Simulation summary

We ran OFR2 on chalcopyrite ZnGeAs2 (I-42d, tetragonal) and found that its isotropic shear modulus is 42.3 GPa, its isotropic Young's modulus is 105 GPa, its isotropic Poisson's ratio is 0.241, its elastic constant C11 is 107 GPa, its elastic constant C12 is 49.6 GPa and its elastic constant C13 is 47.9 GPa.

When Bi12TiO20 (I23) is calculated with vdW-DF2, the isotropic shear modulus is 25.5 GPa, the isotropic Young's modulus is 65.0 GPa, the isotropic Poisson's ratio is 0.275, the elastic constant C11 is 99.0 GPa, the elastic constant C12 is 22.7 GPa and the elastic constant C13 is 22.7 GPa. As measured, it has a C11 of 125 GPa (295 K) and a C12 of 28 GPa (295 K).

We ran revPBE+D3 on zincochromite (ZnCr2O4) and found that its isotropic shear modulus is 61.7 GPa, its isotropic Young's modulus is 166 GPa, its isotropic Poisson's ratio is 0.347, its elastic constant C11 is 247 GPa, its elastic constant C12 is 149 GPa and its elastic constant C13 is 149 GPa.

When Ni31Si12 (P321, trigonal) is calculated with HSEsol, the isotropic shear modulus is 73.7 GPa, the isotropic Young's modulus is 200 GPa, the isotropic Poisson's ratio is 0.359, the elastic constant C11 is 348 GPa, the elastic constant C12 is 196 GPa and the elastic constant C13 is 179 GPa. As measured, Ni31Si12 (P321) has a Young's modulus of 177 GPa (average for polycrystalline thin film).

We ran revPBE on zinc-blende ZnSe (F-43m) and found that its isotropic shear modulus is 26.4 GPa, its isotropic Young's modulus is 67.8 GPa, its isotropic Poisson's ratio is 0.282, its elastic constant C11 is 74.5 GPa, its elastic constant C12 is 40.5 GPa and its elastic constant C13 is 40.5 GPa. Experimentally, ZnSe (F-43m) has a shear modulus of 29.1 GPa, a Young's modulus of 71 GPa (Kodak Irtran 4), a Poisson's ratio of 0.28 (polycrystal, CVD), a C11 of 85.9 GPa (zinc blende) and a C12 of 49.8 GPa (cubic).

When TiN is calculated with MS2, the isotropic shear modulus is 202 GPa, the isotropic Young's modulus is 495 GPa, the isotropic Poisson's ratio is 0.226, the elastic constant C11 is 639 GPa, the elastic constant C12 is 132 GPa and the elastic constant C13 is 132 GPa. Measurements on it find a shear modulus of 176.2 GPa, a Young's modulus of 440 GPa, a Poisson's ratio of 0.25, a C11 of 631 GPa (cubic) and a C12 of 165 GPa (cubic).

We ran PBE+U on skutterudite CoSb3 and found that its isotropic shear modulus is 57.1 GPa, its isotropic Young's modulus is 139 GPa, its isotropic Poisson's ratio is 0.221, its elastic constant C11 is 179 GPa, its elastic constant C12 is 35.4 GPa and its elastic constant C13 is 35.4 GPa. Experimentally, CoSb3 (Im-3) has a shear modulus of 61 GPa (skutterudite, 298 K, 99% dense), a Young's modulus of 148 GPa (ultrasound and nanoindentation) and a Poisson's ratio of 0.22.

We ran r2SCAN on LiN3 (C2/m) and found that its isotropic shear modulus is 17.6 GPa, its isotropic Young's modulus is 45.7 GPa, its isotropic Poisson's ratio is 0.301, its elastic constant C11 is 68.4 GPa, its elastic constant C12 is 20.3 GPa and its elastic constant C13 is 14.3 GPa.